Calculated properties

PBEsol predicts that tetragonal Na2H4ScO4Cl (P4/nmm) has a static dielectric constant of 7.4.
r²SCAN predicts that NiAs-type barium oxide has a static dielectric constant of 23.4. When BaO (Fm-3m) is measured, the static permittivity is 34 (dielectric measurement up to radio frequencies).
r²SCAN predicts that Ba4Ga6O12S (I-43m) has a static dielectric constant of 10.7.
r²SCAN gives C-type thulium oxide a static dielectric constant of 12.2. In experiments on it, the static permittivity is 12.6 (cubic, bulk value).
PBEsol gives rhombohedral BiNaSeTe (R3m) a static dielectric constant of 37.3.
r²SCAN and r²SCAN+rVV10 predicts that monoclinic P2Te4O13 (P21/c) has a static dielectric constant of 16.8.
r²SCAN+U and HSE06 gives hexagonal TiFe2Ba3O9 (P63mc) a static dielectric constant of 30.8.
r²SCAN predicts that hexagonal CaBaOS (P63mc) has a static dielectric constant of 9.5.
r²SCAN and r²SCAN+rVV10 predicts that Ag2SiTe2Se (Cmc21) has a static dielectric constant of 12.2.
r²SCAN and PBEsol+U predicts that tetragonal Cu2Ag2O3 (I41/amd) has a static dielectric constant of 10.6.
r²SCAN gives high-pressure clinoenstatite (magnesium metasilicate) (C2/c) a static dielectric constant of 7.3. In the lab, MgSiO3 (enstatite, Pbca) shows a static permittivity of 8.23.
r²SCAN gives rutile germanium dioxide (P42/mnm) a static dielectric constant of 12.9. Experiment gives it a static permittivity of 14.5 (single crystal, in the basal plane, infrared reflectance).
r²SCAN and r²SCAN+rVV10 gives Cd4ZnTe5 (R3m) a static dielectric constant of 10.6.
HSEsol predicts that hexagonal ErCsTe2 (P63/mmc) has a static dielectric constant of 11.4.
r²SCAN+D3(BJ) predicts that cubic IrNaCs2Cl6 (Fm-3m) (-0.8% strain applied along the [110] axis) has a static dielectric constant of 5.8.
r²SCAN+U and HSE06 gives triclinic AgNiO5As (P-1) a static dielectric constant of 14.5.